| Formula | Symmetry | System | Functional | Remark | Result | experimental value |
|---|---|---|---|---|---|---|
| rocksalt MgSe | Fm-3m | O substitutional on Se (O_{Se}) | DD-RSH-CAM | - | (2+/0) transition level above the valence band 0.26 eV; (2+/0) transition level below the conduction band 2.83 eV | - |
| In2TeS4 | I4/m | - | r2SCAN+rVV10 | - | computed min. direct gap 2.16 eV | - |
| Ti18Al5Sn7N9 | Amm2 | - | r2SCAN | - | ρ 5.76 g/cc; E_hull (compound itself excluded from the hull) 25 meV atom⁻¹; cohesive energy per atom 5.43 eV/atom; density of states at the Fermi energy 0.42 per eV per atom | - |
| Er3Cu4Ge4 | Immm | - | r2SCAN | - | incompressibility 112 GPa | - |
| Gd3O4 | P-3m1 | - | r2SCAN | the magnetic order is undecided | maximum local moment m_max 7.68 Bohr magnetons; μ_0M_s 0.10 T; absolute DOS spin polarization at E_F 52 %; magnetic energy difference ΔE = E_other − E_FM (lowest-energy other order) -4 meV per magnetic atom | - |
| InSiS3 | P-31m | - | r2SCAN with spin–orbit coupling | - | undoped electrical conductivity over relaxation time along the a axis at 900 K 0.00029 ×10¹⁸ per Ω m s; σ_c/τ (undoped, 900 K) 0.00031 ×10¹⁸ per Ω m s | - |
| La2Au3Ge5 | Ibam | - | r2SCAN | - | free-carrier plasma frequency 4.24 eV; rms Fermi velocity ⟨v_F²⟩^(1/2) 7.16 ×10⁵ m/s; product of electrical resistivity ρ and carrier mean free path λ 20.9 ×10⁻¹⁶ Ω m²; minimum unscreened plasma frequency 2.80 eV; maximum plasma frequency 5.14 eV; product of resistivity and electron mean free path along the most favourable axis 14.0 ×10⁻¹⁶ Ω m² | - |
| RbMgSbI6 | P312 | - | PET-OMat-S (machine-learned potential) | - | atomic volume 47.9 Å3/atom | - |
| AlZr3N2 | P63/mmc | - | r2SCAN | - | Bader partial charge averaged over Al sites -0.95 e; Bader partial charge averaged over Zr sites 1.61 e; Bader partial charge averaged over N sites -1.94 e | - |
| PrOI | P4/nmm | - | r2SCAN+rVV10 | - | average Pr vibrational frequency ω_av 139 cm^-1; average O vibrational frequency ω_av 405 cm^-1; average I vibrational frequency ω_av 78 cm^-1 | - |
| CdSe (100) (F-43m)/InP (100) (F-43m) interface, lattice match 2 | - | - | r2SCAN+rVV10 | - | minimum film–substrate interatomic distance 2.50 Å | - |
| K2ZrO3 | Pnma | - | r2SCAN | - | formation enthalpy -2.69 eV/atom | - |
| BaTiO3 | Amm2 | - | rigid-ion Morse (force field) | doubtful | atomic volume 12.8 Å3/atom | volume = 12.87 Å³/atom (diffraction) |
| Sc5TaIr6 | Immm | - | r2SCAN | - | shortest Ta–Ir bond length 2.71 Å; shortest Sc–Ir bond length 2.76 Å | - |
| CsPbHgBr5 | C2/c | - | r2SCAN+rVV10 | - | E above hull 62 meV atom⁻¹; cohesive energy per atom 2.59 eV/atom; ρ 5.02 g/cc; formation energy with SOC -1.048 eV/atom | - |
| K2NaBiO4 | I-4 | - | r2SCAN | - | energy separation ΔE to the next valence band 0.03 eV | - |
| IrF4 | Fdd2 | (010) surface, ending in half a plane of F over half a plane of F and Ir | r2SCAN | - | outward shift δz of outer F atoms with respect to mid-slab -0.75 Å | - |
| GaOF | P-3 | - | r2SCAN+rVV10 | - | atomic volume 10.8 Å3/atom | - |
| Cs3Ta2Ni3S8 | C2 | - | r2SCAN+rVV10 | - | V_zz at the Ta nucleus 18.4 ×10²¹ V/m²; electric field gradient asymmetry η at the tantalum nucleus 0.85; magnitude of the Ta quadrupole coupling constant 1409 MHz; highest-frequency Ta NQR line 278 MHz | - |
| AgZnVO4 | I-4 | Sr substitutional on Ag (Sr_{Ag}) | r2SCAN with HSE06 band edges | further charges may be stable | full width at half maximum of the emission band at room temperature for hole capture at charge 0 0.55 eV | - |
| Sc3P2 | Pnma | - | r2SCAN | - | superconducting transition temperature for μ* = 0.10 0.00 K; superconducting transition temperature for μ* = 0.16 0.00 K | - |
| TiNiIrAl | F-43m | - | r2SCAN | - | formation enthalpy -0.88 eV/atom | - |
| Y2CoPt | Pmc21 | - | r2SCAN | - | elastic tensor component C44 31.3 GPa; elastic tensor component C55 38.9 GPa; elastic tensor component C66 36.1 GPa | - |
| Y2Cr2B3 | C2/m | - | HSEsol | - | mean density of states in a window of roughly ±0.2 eV centred on E_F 0.389 states/eV per atom | - |
| AlSnSbO6 | P-31c | Sb-site vacancy (V_{Sb}) | HSE06 | further charges may be stable | (3+/2+) triple donor level above the valence band 0.66 eV; (3+/2+) triple donor level below the conduction band 2.90 eV; (2+/+) double donor level below the conduction band 2.27 eV; (+/0) donor level above the valence band 1.83 eV; (+/0) donor level below the conduction band 1.73 eV | - |
| Rb2AgCl7 | C2/m | - | r2SCAN | - | computed band gap 0.82 eV | - |
| BaMg4In2 | R-3m | - | r2SCAN | - | elastic tensor component C11 74.6 GPa; elastic tensor component C12 25.1 GPa; elastic tensor component C13 16.1 GPa; elastic tensor component C33 56.5 GPa; elastic tensor component C44 17.3 GPa; elastic tensor component C14 12.6 GPa | - |
| Pm-3m LaMg(100) on I4/mmm SrGa4(112) | - | - | r2SCAN+rVV10 | - | interfacial work of separation 1.75 J m-2; shortest distance across the interface 2.98 Å; CPD -1.28 eV | - |
| ZnAs | Pbca | Te on As's site, in the growth that favours it most | r2SCAN with HSE06 band edges | further charges may be stable | formation energy E_f of the defect with charge +1 for a Fermi level at the top of the valence band 0.72 eV; formation energy E_f of the defect with charge -1 for a Fermi level at the top of the valence band 2.32 eV | - |
| Pd6Pt3Al | P21/m | - | r2SCAN | - | Bader partial charge averaged over Pd sites -0.25 e; Bader partial charge averaged over Pt sites -0.17 e; Bader partial charge averaged over Al sites 1.99 e | - |
| Sr2MnAs2 | Cmc21 | - | HSE06 | - | high-frequency relative permittivity 7.89; refractive index 2.81; birefringence δ 0.097; reflectance in the transparent region below the gap 0.225; high-frequency polarizability α_∞ 22.9 Å³ per formula unit | - |
| Pt (111) (Fm-3m) contact to HfO2 (110) (Pca21), lattice match 2 | - | - | r2SCAN+rVV10 with HSE06 band edges | this method failed a lab check: a barrier's change between two metals on one substrate | E_c − E_F at the interface 3.16 eV; E_F − E_v at the interface 2.88 eV | Pt on HfO2: Schottky barrier for electrons = 3.3 eV (film, from band gap minus valence band offset, XPS), Schottky barrier for holes = 2.8 eV (film, valence band top relative to Pt Fermi level, XPS) |